{"formula": "LaY₃Sb₂Se₂", "sg": "Pm, monoclinic", "case": "-1% biaxial strain in the (100) plane", "xc": "PET-OMAD-S (machine-learned potential)", "remark": "without LO-TO splitting", "top zone-centre optical mode [cm-1]": 191}
{"formula": "CaFe2As2", "sg": "I4/mmm", "xc": "r2SCAN", "TN [K]": 247, "TMF [K]": 404, "Weiss temperature [K]": -784, "magnon bandwidth [meV]": 376, "maximum magnon velocity [km/s]": 90, "minimum magnon velocity v_min [km/s]": 44, "measured": "Néel temperature 173 K (Fe sublattice ordering, undoped parent), highest magnon energy 200 meV (roughly, in the slightly orthorhombic low-temperature phase, at 10 K, by inelastic neutron scattering, on co-aligned single crystals)"}